Compound	Symmetry	Theory	Lattice thermal conductivity along the a axis at 300 K from the Boltzmann transport equation with HSE06 [W/m-K]	HSE06 phonon thermal conductivity in the b direction at 300 K from Boltzmann transport theory [W/m-K]	Lattice thermal conductivity along the c axis at 300 K (BTE, HSE06) [W/m-K]	Λ50 at 300 K (phonon BTE, HSE06) [nm]	Orientation-averaged phonon thermal conductivity at 300 K excluding phonon-isotope scattering (BTE with the HSE06 hybrid functional) [W/m-K]	Fractional four-phonon scattering rate Γ4/Γ_tot of heat-carrying phonons at 300 K from the HSE06 Boltzmann transport equation (BTE) [%]	expt.
spinel ZnGa2O4	-	HSE06 hybrid DFT	23.32	23.32	23.32	182.2	23.68	4.2	thermal conductivity 22.1 W/(m K) (spinel, single crystal, 298 K), thermal conductivity 19.46 W/(m K) (polycrystal, 295 K)
Ag2CdSnSe2S2	C2, #5	HSE06 hybrid DFT	1.13	1.04	1.19	44.2	1.12	28.6	-
Mg5SeS4	I4/mmm, #139	HSE06 hybrid DFT	7.88	7.88	5.34	31.6	7.17	13.6	-